Computed values

zinc-blende AlAs in F-43m, +0.8% uniaxial strain along [001]
functional: PET-OMAD-S (machine-learned potential)
lowest optical phonon at the zone centre (negative if imaginary): 348.3 cm⁻¹
mean lattice thermal conductivity at 300 K: 63.80 W/(m K)
lattice thermal conductivity across the c axis at 300 K: 63.00 W/(m K)
lattice thermal conductivity along the c axis at 300 K: 65.41 W/(m K)
mean lattice thermal conductivity at 300 K with a single isotope of each element: 63.80 W/(m K)
lab value: unstrained AlAs (F-43m): thermal conductivity 84 W/(m K) (bulk, approximate value), thermal conductivity 91 W/(m K) (300 K, handbook value); unstrained AlAs (zincblende, F-43m): thermal conductivity 0.91 W/(cm K) (300 K)

In4PAs3 in P3m1
functional: PET-OMat-S (machine-learned potential)
lowest optical phonon at the zone centre (negative if imaginary): 35.96 cm⁻¹

NiCuAl in P3m1
functional: SevenNet-0 (machine-learned potential)
lowest optical phonon at the zone centre (negative if imaginary): 108.2 cm⁻¹

BeZnSeTe in P3m1
functional: DFT-PBEsol
lowest optical phonon at the zone centre (negative if imaginary): 59.84 cm⁻¹
mean electronic relative permittivity: 7.377
mean lattice thermal conductivity at 300 K: 21.07 W/(m K)
lattice thermal conductivity across the c axis at 300 K: 22.95 W/(m K)
lattice thermal conductivity along the c axis at 300 K: 17.28 W/(m K)
mean lattice thermal conductivity at 300 K with a single isotope of each element: 23.23 W/(m K)

rutile SnO2
functional: PBEsol+D3
lowest optical phonon at the zone centre (negative if imaginary): 39.25 cm⁻¹

ferroelectric NaNO2, under biaxial strain of +0.5% in the (010) plane
functional: DFT-PBEsol
lowest optical phonon at the zone centre (negative if imaginary): 127.8 cm⁻¹

AgAuSn2 in P-3m1
functional: DFT-PBEsol
lowest optical phonon at the zone centre (negative if imaginary): 68.86 cm⁻¹
resistivity from phonons at 300 K (in the basal plane): 9.762 μΩ cm
resistivity from phonons at 300 K (along c): 15.16 μΩ cm
electron-phonon coupling constant λ: 0.494
electrons' mean free path at 300 K: 10.30 nm

Al2PSb in P3m1, under 2 GPa
functional: DFT-PBEsol
lowest optical phonon at the zone centre (negative if imaginary): 57.81 cm⁻¹

BaIr2P2 in I4/mmm
functional: PET-OMAD-S (machine-learned potential)
lowest optical phonon at the zone centre (negative if imaginary): 81.52 cm⁻¹

hcp Re in P63/mmc, -2.4% biaxial strain in the (0001) plane
functional: DFT-r2SCAN
lowest optical phonon at the zone centre (negative if imaginary): 87.86 cm⁻¹

Zr2CP in P-3m1
functional: DFT-PBEsol
lowest optical phonon at the zone centre (negative if imaginary): 175.7 cm⁻¹
resistivity from phonons at 300 K (in the basal plane): 83.86 μΩ cm
resistivity from phonons at 300 K (along c): 94.31 μΩ cm
electron-phonon coupling constant λ: 1.270
electrons' mean free path at 300 K: 2.128 nm

Ca2PI in R-3m
functional: DFT-PBEsol
lowest optical phonon at the zone centre (negative if imaginary): 70.88 cm⁻¹
mean lattice thermal conductivity at 300 K: 2.463 W/(m K)
lattice thermal conductivity across the c axis at 300 K: 2.844 W/(m K)
lattice thermal conductivity along the c axis at 300 K: 1.701 W/(m K)
mean lattice thermal conductivity at 300 K with a single isotope of each element: 2.473 W/(m K)

LaZn in Pm-3m, (110) biaxial strain, ε∥ = -1.5%, ε⊥ = 0
functional: PET-OMat-S (machine-learned potential)
lowest optical phonon at the zone centre (negative if imaginary): 115.5 cm⁻¹

Ti3CdC in Pm-3m
functional: DFT-PBE
lowest optical phonon at the zone centre (negative if imaginary): 157.1 cm⁻¹

In3PAs2 in I-4m2
functional: PET-OMAD-S (machine-learned potential)
lowest optical phonon at the zone centre (negative if imaginary): 48.69 cm⁻¹

PdTe2 in P-3m1, -2.4% biaxial strain in the (0001) plane
functional: PET-MAD-S 1.6 (machine-learned potential)
lowest optical phonon at the zone centre (negative if imaginary): 86.57 cm⁻¹

TaRhAl2 in P4/mmm
functional: PET-OMat-S (machine-learned potential)
lowest optical phonon at the zone centre (negative if imaginary): 82.13 cm⁻¹

TiMoGe in P3m1
functional: PET-OMat-S (machine-learned potential)
lowest optical phonon at the zone centre (negative if imaginary): 130.9 cm⁻¹

RuMo3N4 in P-6m2
functional: DFT-PBEsol
lowest optical phonon at the zone centre (negative if imaginary): -194.4 cm⁻¹

YGaN2 in P-4m2
functional: optB88-vdW
lowest optical phonon at the zone centre (negative if imaginary): 155.5 cm⁻¹

β-Sn, under 3 GPa
functional: DFT-PBEsol
lowest optical phonon at the zone centre (negative if imaginary): 46.94 cm⁻¹

Heusler LiAg2Sn in Fm-3m
functional: DFT-r2SCAN
lowest optical phonon at the zone centre (negative if imaginary): 82.72 cm⁻¹

Mo3SnS8 in P-6m2
functional: GFN1-xTB (tight binding)
remark: doubtful: it relaxed to a cell whose proportions differ from the given one's by over 8%
lowest optical phonon at the zone centre (negative if imaginary): 11.67 cm⁻¹

TiTaMo2 in P4mm
functional: AM05
lowest optical phonon at the zone centre (negative if imaginary): 124.6 cm⁻¹